{"compound": "Ge2 Ni2 Zr1", "space_group": "P4/nmm", "method": "r²SCAN", "spectral reflectance R(λ) at 450 nm [%]": 50, "spectral reflectance R(λ) at 550 nm [%]": 49, "spectral reflectance R(λ) at 633 nm [%]": 52, "spectral reflectance R(λ) at 650 nm [%]": 52}
{"compound": "Hg7Cd24PtTe32", "space_group": "P-42m", "system": "no spin", "method": "r2SCAN+rVV10", "calculated VBM–CBM gap [eV]": 0.09}
{"compound": "Fe1 S8 Ti4", "space_group": "C2/m", "method": "r²SCAN", "total magnon bandwidth W_mag [meV]": 78}
{"compound": "Ga2 In6 O8 Pt1", "space_group": "Fm-3m", "system": "holes", "method": "HSE06+SOC", "thermopower S with 1e+18 carriers/cm³ at 300 K [μV/K]": 768, "thermopower S with 1e+19 carriers/cm³ at 300 K [μV/K]": 570, "thermopower S with 1e+20 carriers/cm³ at 300 K [μV/K]": 372, "thermopower S with 1e+21 carriers/cm³ at 300 K [μV/K]": 179}
{"compound": "CrO (chromium monoxide)", "space_group": "Cccm", "system": "(221) surface plane, a half layer of Cr termination above O", "method": "r2SCAN+U", "site-projected magnetic moment of the outermost Cr atoms [Bohr magnetons]": 2.93}
{"compound": "TlAgAlF7", "space_group": "Imma", "method": "r2SCAN+rVV10", "formation energy from the elements [eV per atom]": -2.53}
{"compound": "Cs1 F6 Na1 Zr1", "space_group": "P312", "method": "r²SCAN", "isotropic aggregate V_S [km s⁻¹]": 1.570, "θ_D from the mean sound velocity [K]": 190.5}
{"compound": "HfTaCSb", "space_group": "P-6m2", "method": "PET-OMat-S (machine-learned potential)", "elastic stiffness coefficient c44 [GPa]": 96.79, "Poisson's ratio (Voigt–Reuss–Hill average)": 0.295, "v_L (polycrystal) [km s⁻¹]": 4.573, "isotropic aggregate V_S [km s⁻¹]": 2.468, "θ_D from the mean sound velocity [K]": 321.0}
{"compound": "delafossite AgInO2", "space_group": "R-3m", "method": "OFR2", "volume [A^3/atom]": 14.7, "observed": "volume 14.63 Å³/atom (diffraction)"}
{"compound": "WGe2 (tungsten digermanide)", "space_group": "I4/mmm", "method": "r²SCAN", "tungsten electric field gradient (V_zz) [×10²¹ V/m²]": -7.63, "electric field gradient asymmetry η at the tungsten nucleus": 0.00, "germanium electric field gradient (V_zz) [×10²¹ V/m²]": -0.33, "electric field gradient asymmetry η at the germanium nucleus": 0.00, "Ge quadrupolar coupling constant C_Q (absolute value) [MHz]": 1.57, "frequency of the uppermost Ge NQR line [MHz]": 0.262}
{"compound": "Rb1 Sb3 Sn3", "space_group": "Cmc21", "method": "Boltzmann equation in r2SCAN", "coherence fraction κ_C/(κ_P + κ_C) at 300 K from r2SCAN BTE calculations [%]": 9.79, "κ_L,max/κ_L,min at 300 K (r2SCAN, BTE)": 6.56, "worst-direction phonon thermal conductivity k_ph at 300 K (Boltzmann transport, r2SCAN) [W m-1 K-1]": 0.19, "average relative linewidth ⟨Γ/ω⟩ at 300 K from the r2SCAN phonon Boltzmann equation [%]": 2.84, "κ_l,avg (300 K, phonon BTE, r2SCAN) [W m-1 K-1]": 0.59}
{"compound": "Ba1 Co1 Sn1", "space_group": "P4/nmm", "method": "r2SCAN+rVV10", "logarithmic volume derivative of the magnetic moment": 0.42, "incompressibility K [GPa]": 36.0}
{"compound": "SrCa2Cu2", "space_group": "P4/mbm", "method": "r²SCAN", "width of the hyperbolic region [eV]": 0.00, "average interband ε₂ between 800 and 2500 nm": 35}
{"compound": "delafossite PtCoO2(0001) on a rock-salt NaH(100) substrate", "method": "r2SCAN+rVV10", "remark": "this method failed a lab check: work of separation", "work of separation [J/m2]": 2.70}
{"compound": "SrAu2SnSe4", "space_group": "I222", "method": "r2SCAN+rVV10", "DOS effective mass m_d* of the conduction band [m₀]": 0.43, "conduction band effective density of states N_c at 300 K [per cm³]": 7e+18, "splitting between the lowest and second-lowest conduction bands [eV]": 1.18, "m_h [m₀]": 0.58, "valence band DOS mass [m₀]": 0.78, "effective density of states for holes at T = 300 K [per cm³]": 1.7e+19}
{"compound": "Cs2 O3 Sn2", "space_group": "Pnma", "method": "r2SCAN+rVV10 shifted to the HSE06 gap", "index of refraction for a-polarized light (589 nm)": 2.01, "RI at 589 nm (along b)": 2.10, "index of refraction for c-polarized light (589 nm)": 2.05}